Simulation summary

crystal	space group	case	observed	functional	volume [Å³/atom]
AgLaO2	P63/mmc, No. 194	-	-	HSE06 hybrid DFT	16.2
P3Sc2Ti	P-3m1, No. 164	-	-	DFT (PBEsol)	16.9
P2PtSi3	P1, No. 1	-	-	r2SCAN meta-GGA	17.1
Ta5W3	R32	-1% uniaxial strain along [0001]	-	r2SCAN meta-GGA	17.6
Cu2O10P2U	C2/m, No. 12	-	-	r2SCAN meta-GGA	13.1
Bi2Cl2OS	Pmc21, No. 26	-	-	r²SCAN+rVV10	22.2
WAlGe	P3212	-	-	DFT (PBEsol)	14.8
EuFeO5Sr2	Fmmm, No. 69	-	-	r²SCAN+U	14.2
BeHgMg2Te6Zn2	C2, No. 5	-	-	PET-OMAD-S (machine-learned potential)	29.5
B2CaS4	R-3, No. 148	-	-	r2SCAN meta-GGA	20.9
Eu3In2P4	Pnnm, No. 58	-	volume 25.59 Å³/atom (90 K, diffraction)	rev-vdW-DF2	24.5
MoO4Pd	C2/c, No. 15	-	-	r²SCAN+U	16.2